formula	unit cell volume (measured)
GdIr2 (Fd-3m, Z = 8, diffraction)	430.4 Å³, or 17.93 Å³ per atom
C6H4O7Sr (P-1, 36 atoms per cell, 295 K, diffraction)	398.7 Å³, or 11.08 Å³ per atom
Be2BHO4 (Pbca, Z = 8, diffraction)	528.8 Å³, or 8.26 Å³ per atom
Rb2SeCl6 (K2PtCl6 type (J1_1), Fm-3m, Z = 4)	1000 Å³, or 27.78 Å³ per atom
MnH8C6S2O4 (P21212, 42 atoms per cell, 294 K, diffraction)	438.6 Å³, or 10.44 Å³ per atom
V2CdP2O10 (P21/c, Z = 4, diffraction)	708.7 Å³, or 11.81 Å³ per atom
SrMoO4 (H0_4 type, I41/a, Z = 4)	346.8 Å³, or 14.45 Å³ per atom
Au2Na (Cu2Mg type (C15), Fd-3m, Z = 8)	476.4 Å³, or 19.85 Å³ per atom